## LiGe2 (R-3m)
GGA-PBEsol results
volume: 19 Å³/atom

## iridarsenite (IrAs2) (P21/c)
GGA-PBEsol results
volume: 17 Å³/atom
experimental value: volume = 17.34 Å³/atom (diffraction)

## NbV2Rh3 (P4/mmm)
r²SCAN results
volume: 14 Å³/atom

## CsHI2 (I4/mcm), -0.5% strain applied along the [100] axis
GGA-PBEsol results
volume: 41 Å³/atom

## Dy3Co11B4 (P6/mmm)
r²SCAN results
volume: 12 Å³/atom
experimental value: volume = 11.96 Å³/atom (diffraction)

## In5As3S3 (Pmm2)
r²SCAN results
volume: 29 Å³/atom

## RaBi2O6 (C2/m)
PET-MAD-S 1.6 (machine-learned potential) results
volume: 18 Å³/atom

## Ca3La2Pd2 (C2/m)
r²SCAN results
volume: 31 Å³/atom

## SnPb2CGe2 (I-4m2)
GGA-PBEsol results
volume: 26 Å³/atom

## MgMnVO4 (Imma)
r2SCAN+U results
volume: 11 Å³/atom

## Ru3Co2 (I4/mmm)
GGA-PBEsol results
volume: 12 Å³/atom

## SrAu2InSn (Imm2)
GGA-PBEsol results
volume: 24 Å³/atom

## MgTiAu4 (Cmmm)
PET-OMAD-S (machine-learned potential) results
volume: 17 Å³/atom

## SiO2 (Ibam)
r2SCAN+D3(BJ) results
volume: 13 Å³/atom
experimental value: SiO2 (P3221): volume = 12.54 Å³/atom (diffraction)

## Sr5CaTe6 (C2/m)
r2SCAN+rVV10 results
volume: 36 Å³/atom

## orthorhombic LaTaO4, biaxially strained by -3% in the (100) plane
r²SCAN results
volume: 13 Å³/atom
experimental value: unstrained LaTaO4 (Cmc21): volume = 13.63 Å³/atom (diffraction)

## wurtzite-kesterite Ag2ZnSiS4, -2% strain applied along the [001] axis
MACE-MPA-0 (machine-learned potential) results
volume: 21 Å³/atom

## BaSr4Ag (P21/m)
r²SCAN results
volume: 51 Å³/atom

## Y3Sc3C2 (C2/m), C2/m ordered phase, 50% dissimilar pairs
r2SCAN+SOC results
volume: 23 Å³/atom

## TaS2 (Fmm2)
rev-vdW-DF2 results
volume: 20 Å³/atom
experimental value: TaS2 (P63/mmc): volume = 19.18 Å³/atom (diffraction)

## ScTaO4 (Cmmm)
HSE results
volume: 12 Å³/atom

## Sc3Se2Te2 (C2/m)
r2SCAN+D3(BJ) results
volume: 25 Å³/atom

## NiCu3 (Fm-3m)
r²SCAN results
volume: 11 Å³/atom

## K3In2I5 (C2/m)
GGA-PBEsol results
volume: 42 Å³/atom

## Ti3Fe8Ge (R3m)
r²SCAN results
volume: 13 Å³/atom

## YScPtAu (F-43m)
r²SCAN results
volume: 20 Å³/atom

## Sm2Te3 (Pnma)
HSE06+D3 results
volume: 30 Å³/atom

## Pt4AsS7 (P2/m)
r²SCAN results
volume: 20 Å³/atom

## TiCrIn5 (Cmmm)
revTPSS results
volume: 21 Å³/atom

## MgPd3Te4 (P-3m1)
GGA-PBEsol results
volume: 22 Å³/atom

## PdNi2AgSn2 (Cmmm)
MACE-MPA-0 (machine-learned potential) results
volume: 18 Å³/atom

## ZrVB2 (Amm2)
r²SCAN results
volume: 11 Å³/atom